Formula & Symmetry & Case & experimental value & Theory & Result \\
\hline
Cu1 Hf2 Te6 & Pm & - & - & r2SCAN+rVV10 & volume 26.8 Å3/atom \\
As2 Au2 Ba1 & I4/mmm & - & - & r2SCAN & magnetic moment per atom 0.00 μB/atom \\
rock-salt CsF & - & - & - & r2SCAN & computed E$_{g}$ (direct) 6.202 eV \\
δ-Pd$_{2}$Al$_{3}$ & - & - & - & PBE & DOS near E$_{F}$ (about ±0.2 eV) 0.234 states/eV per atom \\
AuCu3-type YIn$_{3}$ & - & - & - & PBEsol & lowest q = 0 optical phonon frequency ν$_{opt}$ (minus sign if imaginary) 94.42 cm^-1; electron-phonon mass enhancement parameter λ 0.473; average distance an electron travels between collisions at 300 K 9.610 nm \\
Al3 Ni2 Pt1 Zr3 & P-62m & - & - & r2SCAN & computed E$_{g}$ 0.00 eV \\
NaInSe2 & R-3m & -3.6% biaxial strain in the (0001) plane & unstrained NaInSe2 (R-3m): volume 23.79 Å³/atom (diffraction) & SevenNet-l3i5 (machine-learned potential) & volume 23.7 Å3/atom \\
Ag1 Br2 Na1 & Pmmn & - & - & r2SCAN & high-frequency dielectric constant 3.18; lowest optical phonon frequency ω$_{opt}$(Γ) 11 cm^-1; maximum zone-center phonon frequency with LO-TO splitting 196 cm^-1; mean polar phonon frequency 59 cm^-1 \\